First-principles data

r2SCAN run on Ga₆Cu₃Co (P3m1) finished: average Bader volume per Co atom = 12.9 Å3, average Bader volume per Cu atom = 13.2 Å3, average Bader volume per Ga atom = 15.2 Å3
r2SCAN+U run on Rb4AgNp3O12 (Im-3m) finished: ΔE_f = -2.5 eV/atom
r2SCAN+rVV10 run on GeAsTe₂ (Pmmm), (1 1 1) surface plane, terminated by half a plane of AsTe, with GeTe beneath finished: Δz of surface As (positive away from the slab center) = -0.42 angstrom, Δz of surface Te (positive away from the slab center) = -0.04 angstrom
r2SCAN run on CuAu-ordered AlGaAs₂ (P4̄m2) finished: orientationally averaged static dielectric constant ε(0) = 11.7, mean polar phonon frequency = 40 meV, mean phonon frequency = 26 meV
r2SCAN run on PtPd₃Ca₆ (P2₁/m) finished: Ca-3d N(E_F) per eV per Ca atom = 0.30, Pd-4d N(E_F) per eV per Pd atom = 0.071, Pt-5d N(E_F) per eV per Pt atom = 0.093
r2SCAN+rVV10 run on C₄H₁₀N₂O₁₀Zn (C2/c) finished: number of 2p electrons per carbon atom in filled states = 2.6, barycentre of the filled part of the C 2p band referenced to the valence band edge E_v = -4.80 eV, number of 2p electrons per oxygen atom in filled states = 4.6, barycentre of the filled part of the O 2p band referenced to the valence band edge E_v = -3.51 eV
r2SCAN run on Ti2Pt9Al (P4/mmm) finished: resistivity–mean free path product along the worst axis = 24.3 ×10⁻¹⁶ Ω m²
r2SCAN+rVV10 run on Zr₆PdCl₁₅ (Im3̄m) finished: optical absorption per unit volume of a small spherical particle in water between 400 and 700 nm = 11 μm²/μm³, optical absorption per unit volume of a small spherical particle in water between 700 and 1350 nm = 5.0 μm²/μm³
r2SCAN run on Ga₈Au (I4/mmm) finished: volume = 18 A^3/atom
r2SCAN+D3(BJ) run on Sn3TeS3Se2 (P3m1), on the lattice of Pt3TeS3Se2 finished: mean density of states in a window of roughly ±0.2 eV centred on E_F = 0.119 states/eV per atom
r2SCAN run on InPd₁₅Sc₄ (P4/mmm) finished: In-site V_zz = 0.24 ×10²¹ V/m², asymmetry parameter η of the In EFG tensor = 0.00, magnitude of the In quadrupole coupling constant = 4.41 MHz, highest In NQR frequency = 0.735 MHz
r2SCAN+rVV10 run on MgSb₂S₄ (C2/m), evaluated at temperature T = 300 K finished: median group velocity v_g of the heat carriers in the direction of maximum thermal conductivity = 2.0 km/s, median lifetime of phonons carrying heat along the best-conducting direction = 8.1 ps
r2SCAN with HSE06 band edges run on PdSeO₄ (C2/c), C-on-O substitution, 8f (0.02, 0.23, 0.08) finished: (+1/+2) defect level above the top of the valence band = 0.25 eV, (+1/+2) defect level below the bottom of the conduction band = 3.05 eV, (0/+1) defect level above the top of the valence band = 0.93 eV, (0/+1) defect level below the bottom of the conduction band = 2.37 eV
r2SCAN run on LiRhIn2 (Fm-3m) finished: phonon energy ħω below which 50% of the resistivity ρ(77 K) arises = 9.4 meV
r2SCAN+rVV10 run on La3Se2S (I4/mmm) finished: DOS-weighted average of E − E_F over occupied S 3p states = -4.65 eV
r2SCAN+rVV10 run on Cu(111) on a La-ended La₂SiO₅(010) (X1 oxyorthosilicate structure) substrate finished: metal–substrate distance = 1.91 angstrom
r2SCAN run on CdBaP₂O₇ (P1̄) finished: wavenumber of the most intense infrared band = 1057 cm^-1, integrated molar absorption coefficient of the strongest IR band = 1265 km/mol, total intensity of the IR-active modes = 6934 km/mol, highest polar LO phonon frequency = 1226 cm^-1
r2SCAN run on TaSrAsO₆ (P312), evaluated at temperature T = 300 K finished: lattice thermal conductivity along the a axis = 6.2 W/m-K, lattice thermal conductivity κ_l in the b direction = 6.2 W/m-K, phonon thermal conductivity parallel to c = 3.2 W/m-K
r2SCAN run on Sc3C4 (P4/mnc) finished: elastic shear modulus = 91.2 GPa, modulus of elasticity = 226 GPa, Poisson's ratio σ = 0.24, mass per unit volume = 3.59 g/cm3, bulk modulus = 143 GPa, universal anisotropy index A^U = 0.28; vs experiment: bulk modulus 144 GPa
HSE06 run on AlGaLa₂O₆ (R3̄) finished: calculated smallest valence-to-conduction band separation at the same k-point = 5.84 eV
PBEsol run on BiScBa₂O₂Te₃ (Cm) finished: effective mass of electrons = 0.67 m_e
r2SCAN shifted to the HSE06 gap run on bixbyite In2O3 (Ia-3) finished: refractive index in the long-wavelength limit = 1.99, high-frequency dielectric constant ε_∞ = 3.96, n(589 nm) = 2.05, direct absorption onset at α = 1 μm⁻¹ = 3.35 eV, calculated excess of the optical onset over the energy gap = 0.76 eV, direct absorption onset at α = 10 μm⁻¹ = 3.87 eV; vs experiment: refractive index 2.08 (cubic, Tl2O3 type, at 589.3 nm), electronic permittivity 4.5
r2SCAN+rVV10 with HSE06 band edges run on I41md NbAs(001) on R3c LiTaO3(11-20) (remark: this method failed a lab check: a barrier's change between two metals on one substrate) finished: electron barrier height = 1.04 eV, hole barrier height = 4.20 eV
r2SCAN+rVV10 run on Zn₄P₆S₁₈ (C2/m), (0 0 1) surface plane, terminated by 3 S, with 2 S beneath finished: cleavage energy E_cl = 15.8 meV/Å^2, isotropic surface stress f (tensile positive) = 0.0 N/m
PET-OMat-S (machine-learned potential) run on Ni₈W (I4/mmm) (remark: without LO-TO splitting) finished: top zone-centre optical mode = 287 cm^-1
r2SCAN+rVV10 run on CeCI (C2/m) finished: net spin moment = 0.0 μ_B/atom
r2SCAN run on SnZn₂GeP₄ (C2), C2 configuration finished: directionally averaged hole effective mass (harmonic mean) = 0.221 m_e, relative energy E_rel (reference: I4̄ ordering) = 3.605 meV atom⁻¹
r2SCAN+rVV10 run on Mn2SnS6 (C2/m) finished: phonon free energy F_ph(50 K) = 43 meV atom⁻¹, phonon free energy F_ph(100 K) = 41 meV atom⁻¹, phonon free energy F_ph(200 K) = 28 meV atom⁻¹, phonon free energy F_ph(298 K) = 6 meV atom⁻¹, phonon free energy F_ph(600 K) = -104 meV atom⁻¹, phonon free energy F_ph(1000 K) = -307 meV atom⁻¹
Boltzmann equation in r2SCAN, with Cd's mass set to 200.6 run on CdMgSi₂P₄ (I4̄), temperature: 300, mass of: Cd, mass: 200.6 finished: directionally averaged κ_L at 300 K from the r2SCAN phonon BTE with one element's mass altered = 11.79 W/m-K, maximum directional κ_L at 300 K from the r2SCAN phonon Boltzmann transport equation with one element's mass modified = 12.22 W/m-K, smallest principal component of the lattice thermal conductivity tensor at 300 K from the Boltzmann transport equation with r²SCAN and a modified mass for one element = 10.92 W/m-K, ratio of κ_ph along the most conductive direction to that along the least conductive at 300 K with one element assigned a different mass (Boltzmann transport, r²SCAN meta-GGA) = 1.12, r2SCAN BTE isotope-pure κ_ph at T = 300 K, averaged over directions, with one element assigned a different mass = 12.19 W/m-K, mean relative phonon linewidth at 300 K (BTE, r2SCAN, one element's mass changed) = 0.77 %
r2SCAN run on Fe₂BaGeSe₆ (P4/ncc) finished: mass per unit volume = 4.44 g/cm3, signed distance to the hull of all other phases (positive above) = 36 meV atom⁻¹, cohesive energy (E_coh) = 3.82 eV/atom
SevenNet-l3i5+D3(BJ) (machine-learned potential) run on AuRb₃CsI₂Cl (Pm) finished: ΔE_f = -1.4 eV/atom
r2SCAN run on defect chalcopyrite Al₂ZnTe₄ finished: mass per unit volume = 4.81 g/cm3, signed distance to the hull of all other phases (positive above) = -15 meV atom⁻¹, cohesive energy (E_coh) = 3.11 eV/atom; vs experiment: density 4.95 g/cm³ (defect chalcopyrite, structure uncertain)